Simulation summary

Q: What does LAK give for GaAl2As2Bi in I-4m2 (on the lattice of GaAl2As2Sb)?
A: The theoretical bandgap energy is 1.14 eV.

Task: estimate the PBEsol result for monoclinic RhRu5 in C2/m ((001) plane strained biaxially by -2.4%).
Answer: theoretical bandgap energy 0.00 eV

Task: estimate the r2SCAN result for the (10-10) face of hexagonal NiPdGe in P-62m (21.5 Å slab).
Answer: theoretical bandgap energy 0.00 eV

Task: estimate the r2SCAN+D3(BJ)-ATM result for monoclinic HgBeS2 in Cm.
Answer: theoretical bandgap energy 1.49 eV

Q: What does HSE06+D3(BJ) give for rhombohedral Ca2AsPS6 in R3?
A: The theoretical bandgap energy is 3.31 eV.

Task: estimate the HSE06 result for triclinic CrBi7Sb24S48 in P1.
Answer: theoretical bandgap energy 1.43 eV

Task: estimate the HSE06 result for Y4MnSe7 in Cm.
Answer: theoretical bandgap energy 1.35 eV

Task: estimate the HSE06+D3 result for tetragonal ordered AgIn0.5Ga0.5Te2 in I-42m.
Answer: theoretical bandgap energy 0.76 eV
In experiments on AgIn0.5Ga0.5Te2 (alloy, I-42d), the band gap is 1.12 eV (film, 295 K, optical absorption edge).

Q: What does r2SCAN give for tetragonal Zn2K2RbF7 in I4/mmm?
A: The theoretical bandgap energy is 4.96 eV.

Q: What does r2SCAN give for Pd5Pt4Zn4 in I4/m?
A: The theoretical bandgap energy is 0.00 eV.

Q: What does HSE06 give for trigonal ZnAs2 (zinc diarsenide) in P-3m1?
A: The theoretical bandgap energy is 0.00 eV.
In the lab, ZnAs2 (monoclinic, P21/c) shows a band gap of 1.05 eV (exciton optical spectroscopy).

Q: What does r2SCANh give for monoclinic Sc2Se3 (scandium(III) selenide) in C2/m?
A: The theoretical bandgap energy is 1.64 eV.
Experiment gives Sc2Se3 (Fddd) a band gap of 2.13 eV.